Sn3O5Te in P-62m / r2SCAN+rVV10 / cell volume per atom: 20.7 Å³/atom
tetragonal Zn3Ba5O in P4/mmm, #123 / r2SCAN+rVV10 / cell volume per atom: 31.3 Å³/atom
monoclinic ordered Cd0.75Zn0.25O in Pm, #6 / r2SCAN / cell volume per atom: 15.0 Å³/atom
trigonal CoMg2NaH8 in P-3m1, #164 / r2SCAN / cell volume per atom: 9.9 Å³/atom
rhombohedral ordered Sn0.9Si0.1 in R3m, #160, (0001) biaxial strain, ε = +2% / LDA / cell volume per atom: 33.6 Å³/atom
cubic ZnCd2Sc in Fm-3m, #225 / PBEsol / cell volume per atom: 18.7 Å³/atom
D019 MoRh3 in P63/mmc / PBEsol / cell volume per atom: 13.8 Å³/atom [expt.: volume 14.02 Å³/atom (diffraction)]
SnTeS4 in P2/m / optB88-vdW / cell volume per atom: 24.4 Å³/atom
D022 NbPd3 in I4/mmm, -0.5% biaxial strain in the (110) plane / r2SCAN / cell volume per atom: 15.2 Å³/atom [expt.: unstrained NbPd3 (I4/mmm): volume 15.01 Å³/atom (diffraction)]
rhombohedral InCsS2 in R-3m, #166 / HSE06 / cell volume per atom: 26.9 Å³/atom
monoclinic PbBaTl2Cl6 in P2_1/c, #14 / r2SCAN+rVV10 / cell volume per atom: 32.2 Å³/atom
monoclinic WCuF8 in P2_1, #4 / r2SCAN+rVV10 / cell volume per atom: 13.3 Å³/atom
rhombohedral ordered HgSe0.5Te0.5 in R3m, #160 / Stillinger-Weber (force field) / cell volume per atom: 30.8 Å³/atom
triclinic Be8K6O11 in P-1, #2 / r2SCAN / cell volume per atom: 12.6 Å³/atom
rhombohedral Pt2Te3 in R-3m, #166 / optB86b-vdW / cell volume per atom: 24.1 Å³/atom [expt.: volume 23.54 Å³/atom (diffraction)]
orthorhombic PdNb2Si2 in Immm, #71, uniaxially strained by -0.75% along [100] / PET-OMat-S (machine-learned potential) / cell volume per atom: 15.5 Å³/atom
orthorhombic SnIn2Pt3Ce3 in Amm2, #38 / r2SCAN / cell volume per atom: 23.1 Å³/atom
In4TeSe2S in Cm / rVV10 / cell volume per atom: 31.5 Å³/atom
IrPtZn6 in Pmm2 / r2SCAN / cell volume per atom: 13.9 Å³/atom
orthorhombic AlZn5Ag6 in Cmmm, #65 / r2SCAN / cell volume per atom: 15.6 Å³/atom
triclinic Mo2V4O13 in P1, #1 / r2SCAN+U / cell volume per atom: 12.4 Å³/atom
orthorhombic C3H10CdCl3N in Pnma, #62 / r2SCAN+rVV10 / cell volume per atom: 11.5 Å³/atom
B2AsP in P-4m2 / r2SCAN / cell volume per atom: 12.6 Å³/atom
orthorhombic AlCuNi in Cmcm, #63, (010) biaxial strain, ε = +1.2% / vdW-DF3-opt1 / cell volume per atom: 11.8 Å³/atom
tetragonal Ba9Ge4O in I4/m, #87 / r2SCAN / cell volume per atom: 36.4 Å³/atom
monoclinic Ti4CSb in C2/c, #15 / r2SCAN / cell volume per atom: 15.8 Å³/atom
tetragonal Nb5Ge3 in I4/mcm, #140 / r2SCAN / cell volume per atom: 16.8 Å³/atom
rhombohedral In2Mg3O6 in R3m, #160 / BEEF-vdW / cell volume per atom: 13.3 Å³/atom
V3O5 in C2/c / r2SCAN+U / cell volume per atom: 12.1 Å³/atom [expt.: volume 10.17 Å³/atom (diffraction)]
monoclinic Ti2Rb2Cs4O7 in P2_1/c, #14 / r2SCAN / cell volume per atom: 23.1 Å³/atom
tetragonal In2Zn5S8 in I-4m2, #119 / r2SCAN / cell volume per atom: 21.6 Å³/atom
hexagonal Fe6Y2Ge3 in P-62m, #189 / r2SCAN / cell volume per atom: 16.2 Å³/atom